compound  symmetry  system  theory  remark  result  experiment
LuUO4  R-3m  -  HSE  -  calculated min. direct gap 2.83 eV  -
tetragonal CuHg2Cl2  P-4m2, tetragonal  -  optB86b-vdW  -  E_f -0.4 eV/atom  -
rhombohedral LuTaC2  R-3m, rhombohedral  -  r2SCAN+rVV10  -  crystallographic density Dx 12.77 g cm⁻³; energy relative to competing phases -103 meV/atom; cohesive energy (E_coh) 7.88 eV/atom; density of states at the Fermi level 0.13 per eV per atom  -
Li5LaSi4  P4/m  -  GGA-PBEsol  doubtful  DOS within ~0.4 eV of EF 0.364 states/eV per atom  -
AlB2-type TaB2  P6/mmm, hexagonal  -  GGA-PBEsol  without LO-TO splitting  highest Γ-point phonon frequency 818 cm^-1  -
cubic NaPd  Fd-3m, cubic  -  GGA-PBE  doubtful  DOS within ~0.2 eV of EF 0.361 states/eV per atom  -
rhombohedral NaAsF6  R-3  -  r²SCAN  -  V/N 14 Å^3/atom  -
orthorhombic EuB2O4  Fdd2, orthorhombic  -  r²SCAN  the magnetic order is undecided  largest local moment 6.76 μB; saturation magnetization 0.93 T; energy advantage of parallel spin alignment over the best alternative arrangement 0.0 meV per magnetic atom  -
NaNbN2  R-3m  -  GGA-PBEsol  -  electron effective mass m* 0.60 m_0  -
monoclinic LaBi3S6  P2_1/m, monoclinic  -  a learned potential, on a structure that the potential relaxed and DFT didn't  -  MLIP-relaxed volume (no DFT relaxation) 24.42 Å^3/atom; energy of formation ΔEf from a machine-learned interatomic potential at the geometry optimized with that potential rather than DFT -0.844 eV/atom; MLIP energy above competing phases (MLIP-relaxed structure, no DFT relaxation) 19 meV/atom  -
monoclinic TlBiF4  P2_1/m, monoclinic  -  r²SCAN  -  E_f -2.4 eV/atom  -
trigonal Sn12As2P7  P3m1, trigonal  -  r²SCAN  -  frequency of the lowest Γ-point optical mode 17 cm^-1; frequency of the highest optical mode at q = 0 neglecting LO–TO splitting 235 cm^-1  -
L12 PdPt3  -  -  EAM (force field)  -  polycrystalline transverse sound velocity 1.824 km s⁻¹; ΘD (elastic) 249.6 K  -
ZnGa2P4  Pna21  -  r²SCAN  -  crystallographic density Dx 3.88 g cm⁻³; cohesive energy (E_coh) 3.34 eV/atom  -
rhombohedral CdZnSe2  R3m, rhombohedral  -  Stillinger-Weber (force field)  -  V/N 25 Å^3/atom  -
trigonal PtS2  P-3m1, trigonal  2D sheet, 3L  PET-MAD-S 1.6+D3(BJ) (machine-learned potential)  -  cleaving energy 0.5 J m-2  -
hexagonal K3Cu4Se4  P-6m2, hexagonal  -  r2SCAN+rVV10  -  V/N 26 Å^3/atom  -
AlPO4-34  R-3  -  r²SCAN  -  electronic part of the relative permittivity (εel) 1.69  AlPO4 (P3221): electronic permittivity = 2.35 (along c, optical value quoted from Weber's handbook)
monoclinic ZrO2  P2_1/c, monoclinic  -  HSE06@PBE  -  calculated min. direct gap 5.661 eV  smallest direct gap = 5.3 eV (monoclinic, electron energy loss spectroscopy)
WS2  -  2D sheet, bilayer, parallel stacking, S over W  PBE+D3(BJ)  -  calculated bandgap 1.4 eV  -
YPS4  P-1  (001) surface  r2SCAN+rVV10  -  surface ionization potential (IP) 6.8 eV  -
rhombohedral GaBAs2  R3m, rhombohedral  biaxially strained by -1.5% in the (0001) plane  revPBE  -  V/N 19 Å^3/atom  -
CsMo2I2Br5  I-42d  -  r2SCAN+U+rVV10  -  current spin polarization P (maximized over direction) 0.0 %; max. AM spin splitting 0.00 eV; average altermagnetic spin splitting 0.000 eV; energy gain of the most stable altermagnetic configuration over the lowest non-altermagnetic one -0.7 meV per magnetic atom  -
orthorhombic MgRh2O4  Pnma, orthorhombic  without spin polarization  r²SCAN  -  calculated bandgap 0.5 eV  -
half-Heusler LiMgBi  F-43m, cubic  start: r²SCAN  GW (G0W0@r2SCAN)  -  calculated bandgap 1.5 eV  band gap = 0.4 eV (antifluorite type)
tetragonal TaP  I4_1md, tetragonal  -  GGA-PBE  doubtful: it includes the strain energy of another functional's geometry  E_f -1.0 eV/atom  -
β-OsP4  P-1, triclinic  temperature: 300, mass of: P, mass: 4.0  Boltzmann equation in r2SCAN, with P's mass set to 4  -  wave-like tunneling fraction of the lattice thermal conductivity at 300 K from the Boltzmann transport equation in r2SCAN with the mass of one element altered 0.0 %; four-phonon contribution to the total scattering rate of heat-carrying phonons at 300 K with one element's mass modified (BTE, r2SCAN) 1 %; κ-weighted median phonon MFP at 300 K with mass substitution on one element (Boltzmann transport, r2SCAN meta-GGA) 961.7 nm  -
RbTlO2  R-3m  -  GGA-PBEsol  without LO-TO splitting  highest Γ-point phonon frequency 412 cm^-1  -
Ta  Im-3m  +1% biaxial strain in the (001) plane  r²SCAN  -  (ρλ)_ab 4.459 10⁻¹⁶ Ω m²; ρ0λ along c 4.196 10⁻¹⁶ Ω m²; E_strained − E_unstrained 2.137 meV/atom; average in-plane normal stress (+ tensile, − compressive) 2.011 GPa  -
trigonal MgZnTe2  P3m1, trigonal  -  PET-OMAD-S (machine-learned potential)  -  bulk modulus K 41 GPa  -
TiNbCN  Pmm2  -  MACE-MPA-0 (machine-learned potential)  -  lowest zone-center optical phonon frequency (negative if imaginary) 129.9 cm^-1  -
cubic SrMoO3  Pm-3m, cubic  -  r²SCAN  -  V/N 13 Å^3/atom  -